Calculated properties

According to r2SCAN, Y7Rh2Se2 [Imm2] has an interband ε2 (0.5 eV) of 49, an interband ε2 (0.75 eV) of 39, an interband ε2 (1 eV) of 32, an interband ε2 (1.25 eV) of 25, an interband ε2 (1.5 eV) of 18 and an interband ε2 (2 eV) of 11. According to r2SCAN, Cr5Ta3N4 [P4mm] has a net spin moment (with spin-orbit coupling) of 1.53 μB per formula unit. According to r2SCAN, the (100) tetragonal LaRhNP surface [P4/nmm] (5.8 Å film) has a density of states within about 0.2 eV of the Fermi level of 0.508 states/eV per atom. In experiments on CdZn3O4 (alloy, P63mc), the band gap is 2.46 eV (film, near-band-edge luminescence). At the HSE06 level, orthorhombic CdZn3O4 [Amm2] shows a calculated band gap of 1.9 eV. At the HSE06 level, Sc2ZrN [Immm] shows a lowest optical phonon at the zone centre (negative if imaginary) of 155.3 cm⁻¹. According to r2SCAN, cubic TcBe22 [Fd-3m] has a vibrational free energy (50 K) of 92 meV/atom, a vibrational free energy (100 K) of 92 meV/atom, a vibrational free energy (200 K) of 89 meV/atom, a vibrational free energy (298 K) of 81 meV/atom, a vibrational free energy (600 K) of 26 meV/atom and a vibrational free energy (1000 K) of -99 meV/atom. At the HSE06 level, orthorhombic Nb2SiS10 [P21212] shows a sizes of the largest moments within atomic spheres (Nb) of 0.29 μB. According to r2SCAN, Tl2Ni3S4 [Fmmm] has an electron density of states mass of 0.71 m_e, an effective density of conduction states at 300 K of 1.5e+19 per cm³, a distance to the next conduction band of 0.41 eV, a hole mass of 3.0 m_e, a hole density of states mass of 6.3 m_e and an effective density of valence states at 300 K of 4e+20 per cm³. According to r2SCAN, monoclinic dialuminum trisulfide (Al2S3) [Cc] (at 300 K) has a cubic forces at classical thermal displacements percent of harmonic of 16, a four phonon percent of heat carrying phonons scattering of 9 and a tunnelling percent of conductivity of 1. According to r2SCAN with HSE06 band edges, N on S's site in Ag2TeS3 [Cc] (site 4a at 0.23 0.23 0.1) (remark: further charges may be stable) has a transition level above valence band (+2/+1) of 0.38 eV, a transition level below conduction band (+2/+1) of 1.89 eV, a transition level above valence band (+1/-1) of 0.56 eV and a transition level below conduction band (+1/-1) of 1.71 eV. At the r2SCAN+rVV10 level, the (01-1) triclinic C10H18O4Sn2 surface [P-1] (H-terminated, with 2 H (out of 3 H), C, a half layer of H, Sn, HC, H (out of 3 H), C, H, 2 H and H beneath) shows a filled surface states above valence top of 0.40 eV, an empty surface states below conduction bottom of 0.46 eV and a tensile surface stress averaged over directions of 0.2 N/m. According to r2SCAN with HSE06 band edges, V_F in rhombohedral ScRhF6 [R-3] (in the growth that favours it most) has a formation energy with Fermi level at valence band top (charge +1) of 0.36 eV, a formation energy with Fermi level at valence band top (charge 0) of 1.99 eV and a formation energy with Fermi level at valence band top (charge -1) of 5.67 eV.